Computed values

LiCdP in #216 (on the lattice of LiZnP) was studied in WC (remark: without LO-TO splitting), where its top optical phonon equals 401 cm-1.
SrSi2 in #191 was studied in r2SCAN+D3(BJ)-ATM (remark: without LO-TO splitting), where its top optical phonon equals 435 cm-1.
PbAu2(CN)4 in I4/mmm was studied in r2SCAN+rVV10 (remark: without LO-TO splitting), where its top optical phonon equals 2210 cm-1.
Within PET-OMAD-S (machine-learned potential), KHgSb in P63mc (remark: without LO-TO splitting) is found to have a top optical phonon of 135 cm-1.
Within GGA-PBE, CsCl-type RhIn in Pm-3m (remark: without LO-TO splitting) is found to have a top optical phonon of 165 cm-1.
Na2Te in #225 was studied in GGA-PBEsol (remark: without LO-TO splitting), where its top optical phonon equals 157 cm-1.
Ca2PCl in #166 was studied in GGA-PBEsol (remark: without LO-TO splitting), where its top optical phonon equals 276 cm-1.
Within r2SCAN+rVV10, NaPO3 in P21 (remark: without LO-TO splitting) is found to have a top optical phonon of 1284 cm-1.
Within GGA-PBE, RbBr in #225 (on the lattice of KBr) (remark: without LO-TO splitting) is found to have a top optical phonon of 105 cm-1. When RbBr (Fm-3m) is measured, the highest zone-centre phonon is 88 cm⁻¹ (film, far-infrared transmission).
α-quartz SiO2 in P3221 was studied in GGA-PBEsol (remark: without LO-TO splitting), where its top optical phonon equals 1140 cm-1. Experimentally, SiO2 (P3221) has a highest zone-centre phonon of 1157 cm⁻¹ (1.5 K, infrared reflectivity fit).
C in #227 (at 15 GPa) was studied in GGA-PBEsol (remark: without LO-TO splitting), where its top optical phonon equals 1351 cm-1. In the lab, C (diamond, Fd-3m) at ambient pressure shows a highest zone-centre phonon of 1332 cm⁻¹ (single crystal, T2g, Raman).
Within r2SCAN+rVV10, Ga2Sb2Te5 in P3m1 (remark: without LO-TO splitting) is found to have a top optical phonon of 277 cm-1.
Within LDA, B2 RuGa (+1% biaxial strain in the (110) plane) (remark: without LO-TO splitting) is found to have a top optical phonon of 232 cm-1.
Within GGA-PBE, ordered Mg0.5Zn0.5O in #115 (+1.2% biaxial strain in the (100) plane) (remark: without LO-TO splitting) is found to have a top optical phonon of 506 cm-1.
Within GGA-PBEsol, LaIr2Si2 in #139 (remark: without LO-TO splitting) is found to have a top optical phonon of 414 cm-1.
Ga2AlAs2Sb in #119 was studied in optB88-vdW (remark: without LO-TO splitting), where its top optical phonon equals 345 cm-1.
Ba3Sn2O7 in #139 was studied in SevenNet-0 (machine-learned potential) (remark: without LO-TO splitting), where its top optical phonon equals 599 cm-1.
AgGaTe2 in I-42d was studied in PET-OMAD-S (machine-learned potential) (remark: without LO-TO splitting), where its top optical phonon equals 199 cm-1.
Within GGA-PBEsol, rutile SnO2 in P42/mnm (-1% uniaxial strain along [001]) (remark: without LO-TO splitting) is found to have a top optical phonon of 736 cm-1. Measurements on unstrained SnO2 (rutile (cassiterite), P42/mnm) find a highest zone-centre phonon of 773 cm⁻¹ (Raman).
cubic AlAs (+4.5% uniaxial strain along [001]) was studied in LAK (remark: without LO-TO splitting), where its top optical phonon equals 356 cm-1. When unstrained AlAs (zinc blende, F-43m) is measured, the highest zone-centre phonon is 363 cm⁻¹ (Raman).
Within PET-OMAD-S (machine-learned potential), TaP2 in C2/m (remark: without LO-TO splitting) is found to have a top optical phonon of 420 cm-1.
Within GGA-PBEsol, TlYS2 in #166 (remark: without LO-TO splitting) is found to have a top optical phonon of 266 cm-1.
Ti2Cd in I4/mmm (-0.8% biaxial strain in the (001) plane) was studied in r²SCAN (remark: without LO-TO splitting), where its top optical phonon equals 283 cm-1.
La2NCl3 in #72 was studied in r²SCAN (remark: without LO-TO splitting), where its top optical phonon equals 559 cm-1.